[PBEsol] tetragonal ordered Mg0.2Zn0.8Se (I-4): bulk elastic modulus = 61 GPa
[r²SCAN] tetragonal ordered Ba0.2Ca0.8Pd (P4/mmm): bulk elastic modulus = 56 GPa
[r²SCAN] monoclinic Y2O(CN2)2 (C2/c): bulk elastic modulus = 120 GPa
[PBEsol] hexagonal VAu2 (P6/mmm), in the NbAu2 lattice (remark: doubtful: a missing or small moment may come from starting with too little spin, or none): bulk elastic modulus = 143 GPa
[SevenNet-0 (machine-learned potential)] Sn4Ge3Si3 (Imm2): bulk elastic modulus = 50 GPa
[r²SCAN] Ca2Cu3Zn8Al6 (Cmcm): bulk elastic modulus = 89 GPa
[r²SCAN] PuNi3-type NdIr3: bulk elastic modulus = 211 GPa
[r²SCAN] Sr2Pd3CuGe4 (P-4m2): bulk elastic modulus = 90 GPa
[r²SCAN] cubic Ho3Ni6Ga2 (Im-3m): bulk elastic modulus = 114 GPa
[PET-OMat-S (machine-learned potential)] monoclinic Co4Ni2Pt3 (C2/m): bulk elastic modulus = 208 GPa
[r2SCAN+U+rVV10] triclinic FeVO4 (P-1): bulk elastic modulus = 93 GPa; vs lab value: FeVO4 (P2/c): bulk modulus 174 GPa (high-pressure powder XRD)
[r2SCAN+U] monoclinic CaLaMnFeO6 (Pc): bulk elastic modulus = 186 GPa
[r2SCAN+rVV10] Y2PdGe (P21/m): bulk elastic modulus = 89 GPa
[PET-OMat-S (machine-learned potential)] CaRuFeP2 (I-4m2): bulk elastic modulus = 87 GPa
[r²SCAN] TlLaSe2 (P63/mmc): bulk elastic modulus = 38 GPa
[GFN1-xTB (tight binding)] orthorhombic B4P2AsSb (Pmm2): bulk elastic modulus = 147 GPa